| Compound | Symmetry | Case | Theory | Result | observed |
|---|---|---|---|---|---|
| CrRhPtPd | P4mm, tetragonal | - | PBEsol+DMFT | electronic heat capacity coefficient γ 17.880 mJ/(mol K²) | - |
| Ir2NiO6 | P42/mnm, tetragonal | - | PBEsol+DMFT | electronic heat capacity coefficient γ 23.355 mJ/(mol K²) | - |
| Hf2TiN2 | R-3m, rhombohedral | +1.12% shear strain between [0001] and [1-100] | PBEsol+DMFT | electronic heat capacity coefficient γ 3.835 mJ/(mol K²) | - |
| SrBeSi | P63/mmc | - | r2SCAN, quasi-harmonic to first order, at constant pressure, with the electrons' part, if any | heat capacity at constant pressure at 300 K by r2SCAN 66.0 J/(mol K) | - |
| SrNi2As2 | I4/mmm, tetragonal | - | r2SCAN | energy above hull 0.0 meV/atom; cohesive energy 4.10 eV/atom; states at Fermi level 0.63 per eV per atom; unenhanced Sommerfeld coefficient 7.45 mJ/(mol K²); density 6.46 g/cm³ | Sommerfeld coefficient 8.7 mJ/(mol K²) (from 0.7 to 3 K, from the heat capacity, on a single crystal) |
| MoN | Pnma | - | PBEsol+DMFT | electronic heat capacity coefficient γ 1.996 mJ/(mol K²) | - |
| LaAuCd2 | Cmcm, orthorhombic | - | r2SCAN | energy above hull 0.0 meV/atom; cohesive energy 2.96 eV/atom; states at Fermi level 0.51 per eV per atom; unenhanced Sommerfeld coefficient 4.80 mJ/(mol K²); density 9.61 g/cm³; formation energy with spin-orbit coupling -0.595 eV/atom | - |
| Ca6Pd2Ag | Immm, orthorhombic | - | r2SCAN | energy above hull 34 meV/atom; cohesive energy 3.03 eV/atom; states at Fermi level 0.56 per eV per atom; unenhanced Sommerfeld coefficient 11.97 mJ/(mol K²); density 3.55 g/cm³ | - |